r2SCAN predicts that orthorhombic Ti3GeO8 [Cmmm] has a volume of 10.1 Å³ per atom.
r2SCAN gives orthorhombic Ac3Pt4Ga4 [Immm] a volume of 22.9 Å³ per atom.
HSE06 predicts that rhombohedral Hf2Zr2C3O [R-3m] has a volume of 12.5 Å³ per atom.
MACE-MPA-0 (machine-learned potential) gives triclinic La4InGa3O12 [P-1] a volume of 12.8 Å³ per atom.
r2SCAN predicts that orthorhombic sodium nitrite [Imm2] has a volume of 13.0 Å³ per atom. When it is measured, the volume is 13.00 Å³/atom (30 K, diffraction).
OFR2 predicts that rhombohedral Sn2AsI [R-3m] has a volume of 29.8 Å³ per atom.
r2SCAN predicts that monoclinic Ti4Ta3Nb4 [C2/m] has a volume of 17.7 Å³ per atom.
optB88-vdW gives tetragonal In4P3Bi [I-42m] a volume of 29.7 Å³ per atom.
r2SCAN gives Co3RhSn3Ge3Te6 [R3] a volume of 22.8 Å³ per atom.
r2SCAN+rVV10 gives monoclinic HgScInSnS6 [P2/c] a volume of 23.3 Å³ per atom.
r2SCAN gives AuP [Imma] a volume of 22.8 Å³ per atom.
r2SCAN predicts that tetragonal LaPtAs [I41md] (biaxial ε_∥ = -1.5%, (110) plane) has a volume of 22.4 Å³ per atom.